r2SCAN predicts that NaLi3Sr2S4 in Cm (on the lattice of NaLi3Sr2Se4) has a calculated smallest direct gap of 3.639 eV.
evGW0@r²SCAN predicts that GaAl4N5 in Immm has a calculated smallest direct gap of 5.269 eV.
HSE12s predicts that orthorhombic C₃H₇NO₂Se in P2₁2₁2₁ has a calculated smallest direct gap of 5.656 eV.
M08-SO gives tetragonal Ag₂SrS₂ in I4₁/amd (under uniaxial strain of +2% in the [110] direction, other dimensions fixed) a calculated smallest direct gap of 4.833 eV.
HSE06 gives HfSnO4 in Pmn21 a calculated smallest direct gap of 2.833 eV.
PBE0 gives rhombohedral Pb₄SSe₂Te in R3m a calculated smallest direct gap of 1.481 eV.
HSE06 gives trigonal LiCsTeCl₆ in P312 a calculated smallest direct gap of 3.954 eV.
rev-vdW-DF2 gives rhombohedral Bi₂CaS₄ in R3̄m a calculated smallest direct gap of 1.089 eV.
Measurements on CdSe0.6Te0.4 (hexagonal, P63mc) find a band gap of 1.55 eV (film, optical absorption). HLE17 gives Cd5Se3Te2 in Imm2 (-1.6% biaxial strain in the (010) plane) a calculated smallest direct gap of 1.222 eV.
MS2 gives trigonal Ga₃P₂As in P3m1 (-2.25% biaxial strain in (0001), no Poisson relaxation) a calculated smallest direct gap of 1.876 eV.
HSE06 gives orthorhombic TiHf₂GeO₈ in Cmmm a calculated smallest direct gap of 3.374 eV.
DD-RSH-CAM predicts that tetragonal Na₂H₄InO₄Br in P4/nmm has a calculated smallest direct gap of 6.961 eV.
DD-r²SCANH predicts that rhombohedral HgSr₂I₄ in R3̄m has a calculated smallest direct gap of 5.228 eV.
HSE06 predicts that trigonal IrLi₂CuH₆ in P3̄m1 (fixed NaLi₂IrH₆ cell) has a calculated smallest direct gap of 3.781 eV.
GW (G0W0 from HSE06) predicts that rhombohedral Ag₃GeF₇ in R3m (+3% axial strain in the [112̄0] direction) has a calculated smallest direct gap of 3.962 eV.
Measurements on MgTiO3 (R-3) find a band gap of 3.7 eV (298 K). TPSS gives tetragonal magnesium titanate in I4/m a calculated smallest direct gap of 4.129 eV.